According to r2SCAN+rVV10, C11H11N3O4 in P-1, no. 2 has a mean atomic volume of 8.6 Å³/atom.
According to r2SCAN+rVV10, TlBaCaY(C2O4)4·8H2O in I-4, no. 82 has a mean atomic volume of 11.2 Å³/atom.
According to r2SCAN+U, BiMnGeO5 in C2/c has a mean atomic volume of 12.6 Å³/atom.
According to r2SCAN+rVV10, K2PbUTe4 in P2/m has a mean atomic volume of 36.8 Å³/atom.
According to PET-OMAD-S (machine-learned potential), chalcopyrite CuAlS2 in I-42d (+1.5% biaxial strain in the (110) plane) has a mean atomic volume of 18.4 Å³/atom. Experimentally, unstrained CuAlS2 (I-42d) has a volume of 18.57 Å³/atom (diffraction).
At the DFT (r2SCAN) level, SrCuPaS4 in P21/m, no. 11 shows a mean atomic volume of 22.1 Å³/atom.
According to r2SCAN+U, Cu3MgV4O14 in P1 has a mean atomic volume of 13.4 Å³/atom.
According to r2SCAN+rVV10, TaNb2Te6 in C2/m has a mean atomic volume of 27.2 Å³/atom.
According to DFT (r2SCAN), ScAuO2 in R-3m has a mean atomic volume of 13.9 Å³/atom.
At the r2SCAN+rVV10 level, Sr2ZnTaO6 in I4/m, no. 87 shows a mean atomic volume of 12.4 Å³/atom.
At the PET-OMAD-S+D3(BJ) (machine-learned potential) level, InGa5Se5S in Cm (at 4 GPa) shows a mean atomic volume of 21.3 Å³/atom.
At the GFN1-xTB (tight binding) level, Ga3AlNP3 in Amm2, no. 38 shows a mean atomic volume of 19.9 Å³/atom.
According to AM05, La3FeBi in R3m, no. 160 has a mean atomic volume of 28.3 Å³/atom.
According to DFT (r2SCAN), Sr2Ni4Sb3As in P-4m2 has a mean atomic volume of 19.9 Å³/atom.
At the PET-OMAD-S (machine-learned potential) level, Zr2CN in C2/m, no. 12 shows a mean atomic volume of 12.2 Å³/atom.
According to r2SCAN+rVV10, SnN2Te2 in C2/m, no. 12 has a mean atomic volume of 30.1 Å³/atom.